We ran r²SCAN on MoGe2 (P6222) and found that its field gradient Vzz (Mo) is -0.32 ×10²¹ V/m², its field gradient's asymmetry (Mo) is 0.79, its quadrupole coupling size (Mo) is 0.170 MHz, its highest NQR line (Mo) is 0.047 MHz, its field gradient Vzz (Ge) is -6.08 ×10²¹ V/m² and its field gradient's asymmetry (Ge) is 0.86. We ran r²SCAN on MoIrPt (Imm2, no. 44) and found that its field gradient Vzz (Mo) is -2.79 ×10²¹ V/m², its quadrupole coupling size (Mo) is 1.48 MHz and its highest NQR line (Mo) is 0.441 MHz. We ran a fit to the RPA's screening (on r²SCAN's bands) on In2GeSe (I-42d) and found that its inverse range of the screening is 1.12 Å⁻¹. We ran GGA-PBEsol on TiCo4Ge3 (I4/mmm, no. 139) and found that its lowest optical phonon at the zone centre (negative if imaginary) is 109.8 cm⁻¹. We ran r²SCAN on La2IrZn3 (Cm, no. 8) and found that its elastic constant (C11) is 102 GPa, its elastic constant (C12) is 61.8 GPa, its elastic constant (C13) is 52.5 GPa, its elastic constant (C22) is 125 GPa, its elastic constant (C23) is 65.9 GPa and its elastic constant (C33) is 89.3 GPa. When the (100) surface of MgTiIrAl (F-43m) (ending in half a plane of TiAl over MgIr, from the bulk band edges) is calculated with r²SCAN, the surface ionization energy is 3.9 eV. We ran r²SCAN on RbSr2Nb3O10 (P4/mbm) and found that its formation energy is -3.1 eV per atom. When conduction electrons in NaBaIrH6 (F-43m, no. 216) is calculated with HSE06+SOC, the Seebeck coefficient at 900 K (doping 1e+18 per cm³) is -683 μV/K, the Seebeck coefficient at 900 K (doping 1e+19 per cm³) is -485 μV/K, the Seebeck coefficient at 900 K (doping 1e+20 per cm³) is -289 μV/K and the Seebeck coefficient at 900 K (doping 1e+21 per cm³) is -117 μV/K. We ran r²SCAN+rVV10 on Tl2HgO2 (P21/c, no. 14) and found that its mean Bader basin volume (Tl) is 26.9 Å³, its mean Bader basin volume (Hg) is 24.1 Å³ and its mean Bader basin volume (O) is 13.9 Å³. We ran r²SCAN on U3N5 (P21/c, no. 14) and found that its net magnetic moment is 0.4 μB per atom. When Sc5Mg24 (I-43m) is calculated with r²SCAN, the computed band gap is 0.0 eV. When Ga2AlAsSe3 (Cm, no. 8) is calculated with r²SCAN+rVV10 and r²SCAN, the mean longitudinal polar phonon is 29 meV. When C18H8N4O2 (P21/c, no. 14) (at 1 GPa) is calculated with MACE-MPA-0+D3(BJ) (machine-learned potential) (remark: doubtful: it relaxed to a cell whose proportions differ from the given one's by over 8%), the volume is 9 Å³ per atom. As measured, C18H8N4O2 (P21/c) at ambient pressure has a volume of 10.16 Å³/atom (296 K, diffraction). When Ti3Pt5 on AlGaAs2(001) is calculated with r²SCAN with HSE06 band edges (remark: this method failed its lab check), the electron barrier is 0.55 eV and the hole barrier is 1.19 eV. When Sc3IrGaAl2Ge2 (Amm2, no. 38) is calculated with r²SCAN, the states at Fermi level with spin-orbit coupling is 0.27 per eV per atom. We ran r²SCAN on Hf3Ni8Ga (R3m, no. 160) (remark: metallic, and in good metals electrons carry most of the heat) and found that its bulk over shear modulus is 2.40, its longitudinal sound speed is 5.11 km/s, its transverse sound speed is 2.64 km/s, its mean sound speed is 2.96 km/s, its Debye temperature is 374 K and its minimum lattice thermal conductivity is 1.0 W/(m K).